{"formula": "Mg12Ga6Al", "sg": "R-3", "xc": "r2SCAN meta-GGA", "energy above the convex hull [meV per atom]": 88, "cohesive energy E_c [eV atom⁻¹]": 2.22, "total DOS at the Fermi energy [per eV per atom]": 0.36, "Sommerfeld parameter γ from the bare DOS at E_F [mJ/(mol K²)]": 16.1, "D_calc [g/cm^3]": 3.28}
{"formula": "Zr5Sn4", "sg": "P63/mcm", "xc": "r2SCAN meta-GGA", "constant-volume heat capacity at 50 K [J/(mol K)]": 73.8, "constant-volume heat capacity at 100 K [J/(mol K)]": 157.5, "constant-volume heat capacity at 200 K [J/(mol K)]": 203.4, "constant-volume heat capacity at 298 K [J/(mol K)]": 215.1, "constant-volume heat capacity at 600 K [J/(mol K)]": 222.3, "constant-volume heat capacity at 1000 K [J/(mol K)]": 223.2}
{"formula": "CoNiCuGa", "sg": "F-43m", "xc": "r2SCAN meta-GGA", "energy above the convex hull [meV per atom]": 86, "cohesive energy E_c [eV atom⁻¹]": 4.14, "total DOS at the Fermi energy [per eV per atom]": 0.40, "Sommerfeld parameter γ from the bare DOS at E_F [mJ/(mol K²)]": 3.72, "D_calc [g/cm^3]": 9.01}
{"formula": "Fe2CoNiB4", "sg": "Cm", "xc": "PBEsol+DMFT", "linear specific heat coefficient γ [mJ/(mol K²)]": 47.096}
{"formula": "BaMg2LaFe", "sg": "P4/mmm", "case": "Pmmm order", "xc": "PBEsol+DMFT", "linear specific heat coefficient γ [mJ/(mol K²)]": 13.345}
{"formula": "LiMnPO4", "sg": "Cmcm", "xc": "r2SCAN+U", "vibrational entropy S_vib at T = 50 K [J/(mol K)]": 4.9, "vibrational entropy S_vib at T = 100 K [J/(mol K)]": 24.5, "vibrational entropy S_vib at T = 200 K [J/(mol K)]": 72.1, "vibrational entropy S_vib at T = 298 K [J/(mol K)]": 114.8, "vibrational entropy S_vib at T = 600 K [J/(mol K)]": 211.4, "vibrational entropy S_vib at T = 1000 K [J/(mol K)]": 293.3}
{"formula": "C4H14F5N2Sc", "sg": "Ibam", "xc": "r2SCAN+rVV10", "constant-volume heat capacity at 50 K [J/(mol K)]": 57, "constant-volume heat capacity at 100 K [J/(mol K)]": 127, "constant-volume heat capacity at 200 K [J/(mol K)]": 211, "constant-volume heat capacity at 298 K [J/(mol K)]": 263, "constant-volume heat capacity at 600 K [J/(mol K)]": 393, "constant-volume heat capacity at 1000 K [J/(mol K)]": 491}
{"formula": "Ni13In9 with Co on 1 of 13 Ni sites", "xc": "r2SCAN meta-GGA", "relative volume of formation [%]": -14.20, "formation energy relative to the pure elements [eV/atom]": -0.1018, "E_hull (compound itself excluded from the hull) [eV/atom]": 0.0802}
{"formula": "KLiZnO2", "sg": "C2/m", "xc": "r2SCAN, quasi-harmonic to first order, at constant pressure, with the electrons' part, if any", "r2SCAN isobaric heat capacity at 300 K [J/(mol K)]": 104.5}
{"formula": "m = 5 monophosphate tungsten bronze (W5O11(PO4)2)", "sg": "P2_1/c", "xc": "r2SCAN+U", "energy above the convex hull [meV per atom]": 0.0, "total DOS at the Fermi energy [per eV per atom]": 0.06, "Sommerfeld parameter γ from the bare DOS at E_F [mJ/(mol K²)]": 3.4, "D_calc [g/cm^3]": 5.95, "D(E_F) with spin-orbit interaction [per eV per atom]": 0.06}
{"formula": "Ca2AgZn16", "sg": "R3m", "xc": "r2SCAN meta-GGA", "energy above the convex hull [meV per atom]": 14, "cohesive energy E_c [eV atom⁻¹]": 1.81, "total DOS at the Fermi energy [per eV per atom]": 0.29, "Sommerfeld parameter γ from the bare DOS at E_F [mJ/(mol K²)]": 12.9, "D_calc [g/cm^3]": 6.76}
{"formula": "Zr2NbTaN4", "sg": "Pmm2", "xc": "PBEsol+DMFT", "linear specific heat coefficient γ [mJ/(mol K²)]": 7.776}
{"formula": "Mg3MnRh4", "sg": "Pmmm", "xc": "r2SCAN meta-GGA", "energy above the convex hull [meV per atom]": 2, "cohesive energy E_c [eV atom⁻¹]": 4.24, "total DOS at the Fermi energy [per eV per atom]": 0.50, "Sommerfeld parameter γ from the bare DOS at E_F [mJ/(mol K²)]": 9.52, "D_calc [g/cm^3]": 7.74}
{"formula": "SrLa2Cu6", "sg": "P6/mmm", "xc": "r2SCAN meta-GGA", "energy above the convex hull [meV per atom]": 28, "cohesive energy E_c [eV atom⁻¹]": 3.80, "total DOS at the Fermi energy [per eV per atom]": 0.61, "Sommerfeld parameter γ from the bare DOS at E_F [mJ/(mol K²)]": 12.87, "D_calc [g/cm^3]": 6.54}
{"formula": "Cr2P", "sg": "Pnma", "xc": "PBEsol+DMFT", "linear specific heat coefficient γ [mJ/(mol K²)]": 27.069}
{"formula": "Na5WO6", "sg": "C2/m", "xc": "r2SCAN meta-GGA", "energy above the convex hull [meV per atom]": 66, "cohesive energy E_c [eV atom⁻¹]": 4.48, "total DOS at the Fermi energy [per eV per atom]": 0.38, "Sommerfeld parameter γ from the bare DOS at E_F [mJ/(mol K²)]": 10.8, "D_calc [g/cm^3]": 4.51, "formation energy with SOC [eV atom⁻¹]": -1.942}
{"formula": "(11-20)-oriented Zr2NiP2 surface", "sg": "P6_3/mmc", "case": "film thickness 3.7 Å", "xc": "PBEsol+DMFT", "linear specific heat coefficient γ [mJ/(mol K²)]": 8.750}
{"formula": "(110)-oriented Co2ZnAl3 surface", "sg": "P4/mmm", "case": "film thickness 8.1 Å", "xc": "PBEsol+DMFT", "linear specific heat coefficient γ [mJ/(mol K²)]": 19.320}
{"formula": "Fe2NiIr3", "sg": "Cmmm", "xc": "r2SCAN meta-GGA", "energy above the convex hull [meV per atom]": 43, "cohesive energy E_c [eV atom⁻¹]": 6.00, "total DOS at the Fermi energy [per eV per atom]": 0.56, "Sommerfeld parameter γ from the bare DOS at E_F [mJ/(mol K²)]": 7.86, "D_calc [g/cm^3]": 15.86, "formation energy with SOC [eV atom⁻¹]": -0.104}
{"formula": "Cu3Sn with 6 of 30 Cu atoms replaced by Fe and 5 of 10 Sn atoms by Zn", "xc": "r2SCAN meta-GGA", "relative volume of formation [%]": -6.19, "formation energy relative to the pure elements [eV/atom]": -0.00447, "E_hull (compound itself excluded from the hull) [eV/atom]": 0.035}
{"formula": "CsC4O3SF9", "sg": "P2_1", "xc": "r2SCAN+rVV10", "vibrational entropy S_vib at T = 50 K [J/(mol K)]": 81, "vibrational entropy S_vib at T = 100 K [J/(mol K)]": 160, "vibrational entropy S_vib at T = 200 K [J/(mol K)]": 288, "vibrational entropy S_vib at T = 298 K [J/(mol K)]": 389, "vibrational entropy S_vib at T = 600 K [J/(mol K)]": 619, "vibrational entropy S_vib at T = 1000 K [J/(mol K)]": 821}
{"formula": "amorphous Co51Cr34B15", "xc": "r2SCAN meta-GGA", "remark": "a learned potential made the glass", "vibrational entropy at 300 K [k_B per atom]": 3.09, "zero-point energy [meV per atom]": 46.3}
{"formula": "Nb3Ge", "sg": "Cmcm", "expt.": "Nb3Ge (Pm-3n): Sommerfeld coefficient = 30.32 mJ/(mol K²) (by heat capacity)", "xc": "PBEsol+DMFT", "linear specific heat coefficient γ [mJ/(mol K²)]": 7.388}
{"formula": "Na5Co3F12", "sg": "P-62m", "xc": "r2SCAN+U", "energy above the convex hull [meV per atom]": 16, "total DOS at the Fermi energy [per eV per atom]": 0.48, "Sommerfeld parameter γ from the bare DOS at E_F [mJ/(mol K²)]": 22.8, "D_calc [g/cm^3]": 3.63}